Calculated properties

Calculations on K2InBiIBr5 (P1) with GGA-PBEsol yield a B0 of 15 GPa.

With r²SCAN, we obtain for Hf3Rh2Zn3 (#189) an average Bader volume per Hf atom of 14.3 Å³, an average Bader volume per Rh atom of 21.1 Å³ and an average Bader volume per Zn atom of 18.2 Å³.

With r²SCAN, we obtain for Zr2AsPS2 (#44) an ε2 at 3 eV excluding the intraband (Drude) term of 14 and an ε2 at 5 eV excluding the intraband (Drude) term of 11.

Calculations on an ultrathin sheet of Hf2TiS2Se4 (#12) (2-layer-thick film) with HSE06+D3 yield a cleavage energy of 0.3 J m-2.

With r²SCAN, we obtain for Hf3Fe2Zn (P4/mmm) a largest magnetic moment from the spin density integrated over an atomic sphere of 1.40 μ_B.

Calculations on LaCu2Zn5 (#71) with r²SCAN yield an ε2 at 3 eV excluding the intraband (Drude) term of 6.6 and an ε2 at 5 eV excluding the intraband (Drude) term of 6.5.

Calculations on Nb2Rh2GaSb (#122) with r²SCAN yield an absolute value of the nuclear quadrupole coupling constant of antimony of 22.6 MHz and a Sb NQR frequency ν_NQR (highest line) of 6.78 MHz.

Calculations on the interface between crystalline Zr3Nb and a-Al2O3, interfacial oxygen 2 nm⁻² with r²SCAN (remark: a learned potential made the glass) yield a work function of the metal surface exposed by separating the interface of 3.661 eV and a work per unit area to separate the interface without relaxation of 3.347 J m-2.

Calculations on Tl2ReBr2F4 (#12) with r²SCAN+rVV10 yield an E_f of -1.7 eV atom⁻¹.

With r²SCAN, we obtain for CaZrAs2 (#166) a position of the reflectivity dip of 460 nm and a reflectance R(λ_dip) of 27 %.

With r²SCAN, we obtain for Mn3Ge (#223) an EFG Vzz (Mn) of -3.48 ×10²¹ V/m², a manganese electric field gradient (EFG) asymmetry parameter of 0.37, an absolute value of the nuclear quadrupole coupling constant of manganese of 27.8 MHz, a Mn NQR frequency ν_NQR (highest line) of 8.12 MHz, an EFG Vzz (Ge) of -1.70 ×10²¹ V/m² and a germanium electric field gradient (EFG) asymmetry parameter of 0.00.

With LMBJ, we obtain for CaMg5As4 (P-3m1) a computed minimum direct energy gap of 2.009 eV.

With r²SCAN+U, we obtain for NiAl2TeO6 (#15) a B0 of 121 GPa.

With HSE, we obtain for Ru_{i} in Zr33.33O66.67 glass (at.%) (site-to-site average) (remark: this method missed its lab check; a learned potential made the glass) a vertical (Franck–Condon) +4 → +3 transition level above the VBM of 2.70 eV, a vertical defect level below Ec, charge state +4 to +3 of 2.51 eV, a vertical (Franck–Condon) +3 → +4 transition level above the VBM of 0.51 eV, a vertical defect level below Ec, charge state +3 to +4 of 4.70 eV, a vertical (Franck–Condon) +3 → +2 transition level above the VBM of 3.27 eV and a vertical defect level below Ec, charge state +3 to +2 of 1.94 eV.

With r²SCAN, we obtain for CsNaNbOF5 (Pbcn) a ΔE_hull of 0.0 meV atom⁻¹, an E_coh per atom of 4.96 eV atom⁻¹ and a crystal density of 3.86 g/cm^3.

With r²SCAN+rVV10, we obtain for Y2SiCl2 (P-3m1) a ΔE_hull of 0.0 meV atom⁻¹, an E_coh per atom of 5.09 eV atom⁻¹ and a crystal density of 3.53 g/cm^3.

Calculations on YNi2Ga3 (P6/mmm) with r²SCAN yield an occupation n_4d per Y atom of 2.1, a centroid of the occupied Y 4d PDOS (EF = 0) of -2.45 eV, an occupation n_3d per Ni atom of 8.9, a centroid of the occupied Ni 3d PDOS (EF = 0) of -1.84 eV, an occupation n_4s per Ga atom of 1.0 and a centroid of the occupied Ga 4s PDOS (EF = 0) of -7.16 eV.

In experiments on CuFeSe2 (P-42c), the volume is 21.12 Å³/atom (diffraction). With r²SCAN, we obtain for CuFeSe2 (P-42m) a volume of 21 Å³/atom.

With r²SCAN+rVV10, we obtain for SrPu2Se4 (#63) an average Bader volume per Sr atom of 20.0 Å³, an average Bader volume per Pu atom of 21.5 Å³ and an average Bader volume per Se atom of 35.2 Å³.

With r²SCAN, we obtain for the Ba3Er2Cu2PtO10 (11-1) surface (#12) (O-terminated, with BaCu beneath, from the bulk band edges) (remark: 4f levels left out) a surface IP of 4.2 eV.

With r²SCAN+rVV10, we obtain for Ni2CoSe6 (#12) an EFG Vzz (Ni) of 1.32 ×10²¹ V/m², a nickel electric field gradient (EFG) asymmetry parameter of 0.10, an absolute value of the nuclear quadrupole coupling constant of nickel of 5.15 MHz, a Ni NQR frequency ν_NQR (highest line) of 2.58 MHz, an EFG Vzz (Co) of 2.80 ×10²¹ V/m² and a cobalt electric field gradient (EFG) asymmetry parameter of 0.09.

With r²SCAN, we obtain for YZrFe4 (#216) a volume-specific absorption cross-section σ_abs/V of a small sphere in H₂O (400–700 nm) of 14 μm²/μm³ and a volume-specific absorption cross-section σ_abs/V of a small sphere in H₂O (700–1350 nm) of 3.7 μm²/μm³.

With r²SCAN, we obtain for YSc5Ru4 (#123) a mean Bader charge on yttrium atoms of -0.18 e, a mean Bader charge on scandium atoms of 1.41 e and a mean Bader charge on ruthenium atoms of -1.71 e.

Calculations on difluorobenzene (C6H4F2) (#14) with r²SCAN+rVV10 shifted to the HSE06 gap yield a direct-transition absorption onset at α = 1 × 10⁴ cm⁻¹ of 5.46 eV, a computed absorption onset relative to the band gap of 0.01 eV, a direct-transition absorption onset at α = 10 × 10⁴ cm⁻¹ of 5.53 eV, an α_direct at λ = 589 nm of 0.00 per μm and an ideal solar cell efficiency for a 0.5 μm thick absorber with direct absorption only of 0.0 %.